First-principles data

* ZnSbO₂I [P2₁/m]: DFT-r2SCAN (remark: doubtful: it relaxed to a cell whose proportions differ from the given one's by over 8%) orientationally averaged effective hole mass (harmonic average) 0.926 m_0, VRH shear modulus G 14.13 GPa, polycrystalline Young's modulus (Hill) 35.70 GPa, νH 0.264, longitudinal wave speed cL in a polycrystal 2.894 km/s
* tin monocarbide [P6₃mc], -1.6% uniaxial strain along [11-20]: DFT (LDA) orientationally averaged effective hole mass (harmonic average) 0.240 m_0, energy difference ΔE with respect to the unstrained lattice 3.118 meV/atom, axial stress under uniaxial loading (tensile positive) -3.946 GPa
* Cs₂Hg₂Br₂I₃Cl [Pm], +1.6% uniaxial strain along [001], other dimensions held: DFT (LDA) (remark: doubtful: the cell may not be fully relaxed) orientationally averaged effective hole mass (harmonic average) 1.697 m_0
* Mg₃BAsO₃ [P6₃/mmc]: LMBJ orientationally averaged effective hole mass (harmonic average) 0.417 m_0
* C₂₆H₈F₄N₄S₂ [P2₁/c], at 0.5 GPa: DFT (LDA) (remark: doubtful: the gap is so narrow that the bands may be inverted) orientationally averaged effective hole mass (harmonic average) 4.114 m_0
* Mg₂Al₂O₅ (magnesium aluminum oxide) [P6₃/mmc]: DFT-PBEsol orientationally averaged effective hole mass (harmonic average) 2.412 m_0, VRH shear modulus G 54.95 GPa, polycrystalline Young's modulus (Hill) 149.0 GPa, second-order elastic constant C11 254.5 GPa, second-order elastic constant C12 168.0 GPa
* yttrium tribromide [Pmmn]: HLE17 orientationally averaged effective hole mass (harmonic average) 3.761 m_0
* ZnGa₂SnO₆ (zinc gallium tin oxide) [R3]: mBJ orientationally averaged effective hole mass (harmonic average) 2.268 m_0, 50th-percentile optical transition energy 11.64 eV
* SrSnSeTe [Pmm2]: LAK orientationally averaged effective hole mass (harmonic average) 0.118 m_0
* In2AlGaSe6 [R3m], 1 + 1 superlattice: r2SCAN+D3(BJ) orientationally averaged effective hole mass (harmonic average) 0.733 m_0
* Au₃VS₃Te [R3m]: DFT (LDA) orientationally averaged effective hole mass (harmonic average) 0.490 m_0
* KTlS (potassium thallium sulfide) [P3m1]: DFT-r2SCAN orientationally averaged effective hole mass (harmonic average) 1.145 m_0
* wurtzite zinc monosulfide [P6₃mc], +2.4% shear strain between [1-100] and [11-20]: DFT-PBEsol orientationally averaged effective hole mass (harmonic average) 0.448 m_0, energy difference ΔE with respect to the unstrained lattice 1.141 meV/atom, shearing stress (τ) 0.797 GPa [measured: unstrained ZnS (P63mc): hole mass 0.49 m_e (in the basal plane, top)]
* AgPbSeF [P4/nmm], -1% biaxial strain in the (001) plane: r2SCAN+rVV10 orientationally averaged effective hole mass (harmonic average) 0.657 m_0
* Rb₃LuSc₂Po₆ [C2/m]: HLE17 orientationally averaged effective hole mass (harmonic average) 0.309 m_0
* Cd₂HfTiO₆ (cadmium hafnium titanium oxide) [R3], +1.5% uniaxial strain along [0001]: DFT-HSE06 (remark: doubtful) orientationally averaged effective hole mass (harmonic average) 1.703 m_0
* CdHgZn3Se5 [Imm2], +3% biaxial strain in the (001) plane, other dimensions held: PBEsol+D3 orientationally averaged effective hole mass (harmonic average) 0.123 m_0
* In6AlP7 [R3m]: DFT-r2SCAN orientationally averaged effective hole mass (harmonic average) 0.216 m_0
* Li₂TlGaTe₄ (lithium thallium gallium telluride) [I-4]: SOGGA orientationally averaged effective hole mass (harmonic average) 0.352 m_0
* ScInGaAlAs₄ [Pm], at 1 GPa: AM05 orientationally averaged effective hole mass (harmonic average) 0.149 m_0
* SnGe₂SiO₈ [Cmmm]: DFT-r2SCAN orientationally averaged effective hole mass (harmonic average) 1.415 m_0
* InGaZnO4 [R3m], +3% biaxial strain in the (11-20) plane: DFT-PBEsol (remark: doubtful) orientationally averaged effective hole mass (harmonic average) 0.927 m_0
* KAgO₂ (potassium silver oxide) [Pmmm], -3% biaxial strain in the (001) plane: AM05 orientationally averaged effective hole mass (harmonic average) 1.666 m_0, energy difference ΔE with respect to the unstrained lattice 11.35 meV/atom, average in-plane stress (tensile positive) -3.891 GPa
* MgY₂ZrN₄ (magnesium yttrium zirconium nitride) [I-42m]: DFT-r2SCAN orientationally averaged effective hole mass (harmonic average) 1.456 m_0
* C3H3IN2O3 [P21/m]: rVV10 (remark: doubtful) orientationally averaged effective hole mass (harmonic average) 1.989 m_0
* Sn₃Br₄I₂ [P-3m1], +2% biaxial strain in the (0001) plane: r2SCAN+rVV10 orientationally averaged effective hole mass (harmonic average) 1.138 m_0, energy difference ΔE with respect to the unstrained lattice 2.399 meV/atom, average in-plane stress (tensile positive) 0.531 GPa
* Cd₃MgSeTe₃ [R3m]: DFT (LDA) orientationally averaged effective hole mass (harmonic average) 0.151 m_0
* RbNaLi₂Se₂ (rubidium sodium lithium selenide) [P4mm]: DFT-HSE06 (remark: doubtful) orientationally averaged effective hole mass (harmonic average) 0.908 m_0
* InGa₃P₂Sb₂ [C2]: PBEsol+D3(BJ) orientationally averaged effective hole mass (harmonic average) 0.082 m_0
* Ag2ZnGa2S5 [Cm], -0.5% biaxial strain in the (001) plane: WC orientationally averaged effective hole mass (harmonic average) 0.773 m_0
* Rb₂Ra₂S₂O [Cm]: r2SCAN+D4 (remark: doubtful) orientationally averaged effective hole mass (harmonic average) 1.292 m_0
* Al₈P₇As [Fmm2], on the lattice of Ga8P7As: DFT-PBEsol orientationally averaged effective hole mass (harmonic average) 0.336 m_0